- CaFeSiN3 [Cc]: r2SCAN meta-GGA largest local moment 3.39 μB, μ_0M_s 0.00 T, energy change from FM to the most stable non-FM ordering -295 meV per magnetic atom
- La2FeMoO6 [P21/c]: r2SCAN meta-GGA largest local moment 3.72 μB, μ_0M_s 0.18 T, energy change from FM to the most stable non-FM ordering -201 meV per magnetic atom
- KLiFe2O4 [P6322]: r2SCAN meta-GGA largest local moment 3.48 μB, μ_0M_s 0.00 T, energy change from FM to the most stable non-FM ordering -464 meV per magnetic atom
- CsCoCl4 [I41/a]: r2SCAN+U largest local moment 2.87 μB, μ_0M_s 0.00 T, energy change from FM to the most stable non-FM ordering -4 meV per magnetic atom
- MnMoTeO6 [P21212]: r2SCAN+U+rVV10 largest local moment 4.20 μB, μ_0M_s 0.00 T, energy change from FM to the most stable non-FM ordering -10 meV per magnetic atom
- Mn2FeB4 [Immm]: r2SCAN meta-GGA largest local moment 2.50 μB, μ_0M_s 1.48 T, magnitude of the spin polarization at the Fermi level 14 %, energy change from FM to the most stable non-FM ordering 75.7 meV per magnetic atom
- MgMn4Se5 [I-4]: r2SCAN+rVV10 largest local moment 4.24 μB, μ_0M_s 0.00 T, energy change from FM to the most stable non-FM ordering -115 meV per magnetic atom
- SrTbAl4 [Imm2]: r2SCAN meta-GGA (remark: 4f moments left out; the magnetic order is undecided) largest local moment 0.14 μB, μ_0M_s 0.05 T, magnitude of the spin polarization at the Fermi level 1 %
- TaV2N2 [P63/mmc]: r2SCAN meta-GGA largest local moment 1.07 μB, μ_0M_s 0.00 T, magnitude of the spin polarization at the Fermi level 0.0 %, energy change from FM to the most stable non-FM ordering -51 meV per magnetic atom
- EuSb2TeO8 [C2]: r2SCAN meta-GGA largest local moment 6.58 μB, μ_0M_s 0.00 T, magnitude of the spin polarization at the Fermi level 0.0 %, energy change from FM to the most stable non-FM ordering -1 meV per magnetic atom
- ZnMn2Cl6 [P42/mnm]: r2SCAN+U largest local moment 4.49 μB, μ_0M_s 0.00 T, energy change from FM to the most stable non-FM ordering -14 meV per magnetic atom
- MnTaWO6 [P42nm]: r2SCAN+U largest local moment 4.13 μB, μ_0M_s 0.00 T, energy change from FM to the most stable non-FM ordering -31 meV per magnetic atom
- AgCaCrF6 [P-31c]: r2SCAN+U (remark: the magnetic order is undecided) largest local moment 2.42 μB, μ_0M_s 0.28 T, energy change from FM to the most stable non-FM ordering 0.0 meV per magnetic atom
- NaCu3Mn4O12 [Im-3]: r2SCAN meta-GGA largest local moment 2.39 μB, μ_0M_s 0.64 T, magnitude of the spin polarization at the Fermi level 100 %
- RbEu2F5 [I4/mcm]: DFT (PBE) largest local moment 6.68 μB, μ_0M_s 1.05 T, magnitude of the spin polarization at the Fermi level 96 %, energy change from FM to the most stable non-FM ordering 0.0 meV per magnetic atom
- MnCuSn [P63mc]: r2SCAN meta-GGA largest local moment 4.08 μB, μ_0M_s 0.89 T, magnitude of the spin polarization at the Fermi level 38 %, energy change from FM to the most stable non-FM ordering 81.6 meV per magnetic atom
- cubic Laves phase CaNi2: r2SCAN meta-GGA (remark: the magnetic order is undecided) largest local moment 0.25 μB, μ_0M_s 0.10 T, magnitude of the spin polarization at the Fermi level 16 %, energy change from FM to the most stable non-FM ordering 3 meV per magnetic atom
- LiCrF4 [I41md]: r2SCAN+U (remark: the magnetic order is undecided) largest local moment 2.37 μB, μ_0M_s 0.56 T, energy change from FM to the most stable non-FM ordering 0.0 meV per magnetic atom
- La4Si2Bi [I4/mmm]: r2SCAN meta-GGA largest local moment 0.06 μB, μ_0M_s 0.04 T, magnitude of the spin polarization at the Fermi level 27 %
- Gd3AuAl5 [P-62m]: r2SCAN meta-GGA (remark: the magnetic order is undecided) largest local moment 7.15 μB, μ_0M_s 0.00 T, magnitude of the spin polarization at the Fermi level 0.0 %, energy change from FM to the most stable non-FM ordering -16 meV per magnetic atom
- V2CoB [Cmcm]: DFT (PBEsol) largest local moment 1.04 μB, μ_0M_s 0.40 T, magnitude of the spin polarization at the Fermi level 6 %, energy change from FM to the most stable non-FM ordering 9 meV per magnetic atom
- Cs3CuO3 [C2/m]: r2SCAN+rVV10 (remark: the magnetic order is undecided) largest local moment 0.83 μB, μ_0M_s 0.15 T, energy change from FM to the most stable non-FM ordering 0.0 meV per magnetic atom
- potassium ferrite (KFeO2) [P41212]: r2SCAN+U largest local moment 3.68 μB, μ_0M_s 0.00 T, energy change from FM to the most stable non-FM ordering -319 meV per magnetic atom [measured: KFeO2 (Pbca): ordered moment 3.91 μB (for Fe)]
- NbVO4 [I41md]: DFT (PBE) largest local moment 1.36 μB, μ_0M_s 0.35 T, magnitude of the spin polarization at the Fermi level 100 %, energy change from FM to the most stable non-FM ordering 15 meV per magnetic atom
- GdAg2 [I4/mmm]: DFT (PBE) largest local moment 7.00 μB, μ_0M_s 0.00 T, magnitude of the spin polarization at the Fermi level 0.0 %, energy change from FM to the most stable non-FM ordering -10 meV per magnetic atom
- SrFe2O4 [P21/c]: r2SCAN+U largest local moment 3.69 μB, μ_0M_s 0.00 T, energy change from FM to the most stable non-FM ordering -272 meV per magnetic atom
- ScHfW6N2 [P4mm]: r2SCAN meta-GGA (remark: the magnetic order is undecided) largest local moment 0.12 μB, μ_0M_s 0.04 T, magnitude of the spin polarization at the Fermi level 2 %, energy change from FM to the most stable non-FM ordering 0.0 meV per magnetic atom
- TlCrO3 [Pnma]: r2SCAN meta-GGA largest local moment 2.37 μB, μ_0M_s 0.00 T, energy change from FM to the most stable non-FM ordering -30 meV per magnetic atom [measured: ordered moment 2.46 μB (for Cr, 1.5 K, neutron powder diffraction)]
- KBiFe2O5 [P4/mmm]: r2SCAN+U largest local moment 3.71 μB, μ_0M_s 0.00 T, energy change from FM to the most stable non-FM ordering -293 meV per magnetic atom
- KGd4O2N3 [R-3m]: HSE06 hybrid DFT largest local moment 6.94 μB, μ_0M_s 2.05 T, energy change from FM to the most stable non-FM ordering 0.0 meV per magnetic atom
- TiMo4RuAs4 [P4/m]: r2SCAN meta-GGA largest local moment 1.31 μB, μ_0M_s 0.21 T, magnitude of the spin polarization at the Fermi level 11 %, energy change from FM to the most stable non-FM ordering 10.1 meV per magnetic atom
- double perovskite Ca2FeMoO6: r2SCAN+U largest local moment 3.46 μB, μ_0M_s 0.00 T, energy change from FM to the most stable non-FM ordering -8 meV per magnetic atom [measured: ordered moment 4 μB (for Fe, neutron diffraction), saturation moment per atom 0.36 μB (B-site ordered monoclinic double perovskite, ceramic, 5 K, SQUID magnetometry)]